DFT results

Tl3BrF2 (space group P2_1/m, No. 11) | r²SCAN+rVV10 | slope of Eg versus pressure: -187 meV/GPa | calculated V(dE_g/dV): 3.49 eV | calculated V(∂Eg^dir/∂V): 3.53 eV | inverse volume compressibility: 18.7 GPa
Sr4SnPbO8 (space group C2/m) | DFT-PBEsol | min. optical phonon freq. at Γ (imag. as negative): -65.58 1/cm | mean high-frequency relative permittivity: 4.356 | n∞ (orientational average): 2.087
MgCl6 (space group C2/m, No. 12), (201) face | r²SCAN+rVV10 | E_surf: 0.22 J/m^2
Rh13Mg3 (space group Amm2, No. 38) | DFT-r2SCAN | (ρλ)_max (worst transport axis): 18.3 ×10⁻¹⁶ Ω m² | transport spin polarization: 12 %
Al6Pd5 (space group C2/m, No. 12) | vdW-DF-C09 | density of states within about 0.4 eV of the Fermi energy: 0.306 states/eV per atom
Hf2Co3Ni4 (space group Fmmm) | r²SCAN + spin-orbit coupling | mL(Hf) with spins along the c direction: -0.006 μ_B | mL(Ni) with spins along the c direction: 0.005 μ_B | Ni orbital moment for magnetization along the a axis: 0.010 μ_B
NpPtMgO6 (space group P-31c, No. 163) | DFT-r2SCAN | magnetization M: 0.11 μ_B/atom
GaBiO4 (space group I4_1md, No. 109), no spin | r²SCAN+U+rVV10 | volume per atom: 11.7 Å³ per atom
AlAgMg2Ba (space group I4mm, No. 107) | DFT-PBEsol | volume per atom: 26.2 Å³ per atom
TiS (space group P-6m2, No. 187) | DFT-r2SCAN | 3d-projected electron count per Ti site in the occupied bands: 3.0 | occupied Ti 3d band centre relative to EF: -2.55 eV | 3p-projected electron count per S site in the occupied bands: 4.6 | occupied S 3p band centre relative to EF: -5.27 eV
K2NiF4-type ZnRb2F4 | DFT-PBEsol | min. optical phonon freq. at Γ (imag. as negative): 75.71 1/cm
FeMg7Si4O16 (space group P-1, No. 2) | r²SCAN+U | principal EFG component Vzz at the Fe site: 18.8 ×10²¹ V/m² | asymmetry parameter of the electric field gradient at Fe: 0.21
RhNaRb2I6 (space group P-3m1, No. 164) | TASK (remark: doubtful) | CBM effective mass: 1.06 mₑ
Mg2BaLi2Si2 (space group R-3m, No. 166), (10-10) face, 6.5 Å film | DFT-HSE06 | calculated band gap Eg: 0.00 eV
VHfS4 (space group C2/m, No. 12) | r²SCAN+rVV10 | modulus of the V atomic spin moment with SO coupling: 1.15 μ_B | total spin mag. moment incl. SO coupling: 1.01 μB per formula unit
GeO2 (space group C2/m, No. 12), -0.5% uniaxial strain along [001] | vdW-DF2 | calculated Eg (direct): 3.428 eV; vs experiment: unstrained GeO2 (rutile, P42/mnm): band gap = 4.68 eV (10 K, optical absorption)
Al2CuMo5 (space group P-4m2, No. 115) | SevenNet-0 (machine-learned potential) | volume per atom: 15.1 Å³ per atom
MgNi2O5 (space group Cmcm, No. 63) | r²SCAN+U (remark: has imaginary modes; without LO-TO splitting) | highest phonon wavenumber at q = 0 (without LO–TO splitting): 1125 1/cm
Be3W2Si (space group R-3m, No. 166) | DFT-r2SCAN | compression modulus: 239 GPa
C11H12Cl2N2S2 (space group Fdd2, No. 43) | r²SCAN+rVV10 | calculated min. direct gap: 3.09 eV
In2ZnTeSe3 (space group P1, No. 1), at 300 K | r²SCAN+rVV10 | cutoff frequency for 50% of the phonon heat transport in 100 nm grains: 39 1/cm | cutoff frequency for 90% of the phonon heat transport in 100 nm grains: 70 1/cm
AuCuGe (space group I-4m2, No. 119) | DFT-r2SCAN | volume per atom: 17.5 Å³ per atom
monoclinic NbDyO4 | DFT-r2SCAN | effective mass of electrons at an angle of 6° to the crystallographic c axis: 1.1 mₑ | effective mass of electrons at an angle of 6° to the normal of the (100) plane: 1.9 mₑ | effective mass of electrons along the crystallographic b axis: 4.5 mₑ
In5P4Sb (space group R3m) | PET-OMat-S (machine-learned potential) | min. optical phonon freq. at Γ (imag. as negative): 30.34 1/cm | lattice thermal conductivity at 300 K, averaged over x, y and z: 8.142 W m-1 K-1 | κL (⊥ c, 300 K): 9.877 W m-1 K-1 | lattice thermal conductivity in the c direction at 300 K: 4.672 W m-1 K-1 | orientation-averaged phonon thermal conductivity at 300 K for isotopically pure material: 8.168 W m-1 K-1
SnAu2Ho2 (space group P4_2/mnm, No. 136) | DFT-r2SCAN | C11: 137 GPa | C12: 82.5 GPa | C13: 65.8 GPa | C33: 116 GPa | C44: 49.4 GPa | C66: 45.8 GPa
Al4PtCo3 (space group Pmmm, No. 47) | DFT-r2SCAN | density: 8.217 g/cm^3 | ⟨dNN⟩: 2.472 Å | lattice parameter along the a axis: 3.066 Å | cell parameter along the b axis: 3.983 Å | c-axis length: 7.939 Å | mean first-shell distance at the Co site: 2.630 Å
B19′ CuZr | DFT-r2SCAN | D(EF): 0.84 per eV per atom
NpPdSr2O6 (space group C2/m, No. 12) | DFT-r2SCAN | modulus of the Np atomic spin moment with SO coupling: 0.90 μ_B
Si2H4O2SSe (space group Pc, No. 7) | DFT (LDA) | directionally averaged hole effective mass (harmonic mean): 2.840 mₑ
C10H6Cl2N2S2 (space group P-1, No. 2), at 4 GPa | HSE06+D3 | lattice parameter along the a axis: 5.729 Å | cell parameter along the b axis: 6.864 Å | c-axis length: 12.19 Å | density: 2.057 g/cm^3 | ⟨dNN⟩: 1.293 Å | shortest center-to-vertex distance in the N coordination polyhedron: 1.290 Å
Ba7SiO13B3Br (space group P6_3mc, No. 186) | r²SCAN shifted to the HSE06 gap | ordinary index no at 589 nm (E ⊥ c): 1.81 | index of refraction along c at a wavelength of 589 nm: 1.84
AlZn2LiSe4 (space group I-42m, No. 121) | DFT-HSE06 | calculated min. direct gap: 3.06 eV | calculated Eg^SOC: 2.94 eV | density: 4.33 g/cm^3 | decomposition energy ΔEd (compound minus competing phases): 5 meV/atom